[GGA-PBEsol] rhombohedral NaN3 [R-3m], at 1.5 gigapascals: elastic constant C11 = 42.05 GPa, elastic constant C12 = 19.23 GPa, elastic constant C13 = 28.32 GPa, elastic constant C33 = 113.9 GPa, elastic constant C44 = -7.85 GPa
[r2SCAN+rVV10 with independent particles and HSE06's gap, at long wavelengths] orthorhombic Ba2SbCl [Pnma], gap: HSE06, wavelength: 589, thickness: 500: long-wave refractive index by independent particles = 2.58, long-wave birefringence by independent particles = 0.233
[GGA-PBEsol] rutile-type SiO2, uniaxial strain ∥ [110]: +2%: lattice constant a = 4.243 Å, lattice constant c = 2.665 Å, density = 4.161 g/cm³, mean distance to the nearest neighbour = 1.764 Å, shortest distance from Si to its first shell of neighbours = 1.759 Å, longest distance from Si to its first shell of neighbours = 1.861 Å [observed: unstrained SiO2 (P42/mnm): a = 4.179, c = 2.665 Å (powder); unstrained SiO2 (stishovite, P42/mnm): density 4.3 g/cm³]
[GGA-PBE] B1 BaSe, at 4 gigapascals: calculated band gap = 1.79 eV [observed: BaSe (Fm-3m) at ambient pressure: band gap 3.58 eV]
[r2SCAN+rVV10] TlHgF3 [Pnma]: energy of formation = -1.75 eV per atom
[r²SCAN] defect pyrochlore NaTaO3: volume = 14.1 Å³ per atom [observed: NaTaO3 (Pnma): volume 12.54 Å³/atom (diffraction)]
[PBE+D2] TiNbCo4 [F-43m]: density of states within about 0.4 eV of the Fermi level = 1.510 states/eV per atom, spin polarisation near the Fermi level = -12.13 %, largest spin moment on one atom = 0.433 μB
[GGA-PBEsol] cubic FeAg3 [Pm-3m] (remark: not the ground state): energy of formation = 0.39 eV per atom